First-principles data

| Formula | Space group | System | measured | Theory | Remark | Result |
|---|---|---|---|---|---|---|
| AgFe(CO3)2 | R-3 | - | - | DFT-HSE06 | - | optical dielectric constant 3.74; optical refractive index 1.93; birefringence magnitude 0.279; electronic zero-frequency reflectivity R(0) 0.101; optical polarizability 12.4 Å³ per formula unit |
| GeS2 | Fdd2 | - | volume = 24.82 Å³/atom (diffraction) | DFT-PBEsol | - | cell volume per atom 28 Å³ per atom |
| Bi (01-12)/MnF2 (100) junction | - | - | - | r2SCAN+rVV10 | this method failed a lab check: work of separation | separation work 0.37 J/m^2 |
| Y3CuSiS7(10-10) slab | P6_3 | terminated by S over S and Y | - | DFT-r2SCAN | - | outward displacement of the outermost S atoms relative to the slab centre -0.01 Å |
| Sr2Mg5Zn5 | Pmmm | - | - | DFT-r2SCAN | - | bulk modulus K 42 GPa |
| ordered Hg0.25Zn0.75Se | Pmn2_1 | - | - | DFT-HSE06 | - | computed VBM–CBM gap 1.6 eV |
| Y4Mg3Ag | P4/mmm | - | - | DFT-r2SCAN | - | interband contribution to ε2 at 3 eV 9.9; interband contribution to ε2 at 5 eV 5.3 |
| SrOsO4 | Pbcm | - | - | DFT-r2SCAN | - | formation energy -1.9 eV per atom |
| Zr3Ga3Al | C2/m | - | - | DFT-r2SCAN | - | DOS at EF 0.44 per eV per atom |
| Cu6As4S9 | P1 | - | - | DFT-r2SCAN | - | me* at 20° from the (010) plane normal 0.46 m₀; electron mass 6° off the [10−1] direction 1.3 m₀; electron mass 14° off the [1−11] direction 5.5 m₀ |
| La2GeSb4 | P-4m2 | - | - | r2SCAN+rVV10 | - | mass per unit volume 6.59 g/cc |
| TiTa3B4 | Pmm2 | -1.2% [001] uniaxial strain | - | DFT-r2SCAN | - | density of states within about 0.2 eV of the Fermi energy 0.235 states/eV per atom; strain energy per atom 2.601 meV/atom; uniaxial stress σ (positive in tension) -6.368 GPa |
| wurtzite InAs | P6_3mc | nickel replacing indium (Ni_In), at the allowed chemical potentials that minimize its formation energy | - | r2SCAN+rVV10 with HSE06 band edges | - | defect formation enthalpy with the Fermi energy at midgap 1.76 eV |
| ordered In0.5Ga0.5Se | Cm | - | - | PET-OMAD-S+D3(BJ) (machine-learned potential) | doubtful: it relaxed to a cell whose proportions differ from the given one's by over 8% | formation energy -0.4 eV per atom |
| PrAlGe | I4_1md | - | - | DFT-r2SCAN | - | Al-site Vzz -0.49 ×10²¹ V/m²; ηQ(Al) 0.55; modulus of the aluminum nuclear quadrupole coupling e²Qq/h 1.74 MHz; highest zero-field quadrupole resonance frequency of the Al nuclei 0.495 MHz; Ge-site Vzz -2.64 ×10²¹ V/m²; ηQ(Ge) 0.67 |
| Hf4Pd3Se | Im-3m | - | - | DFT-PBEsol | - | magnetization M 0.0 μB/atom |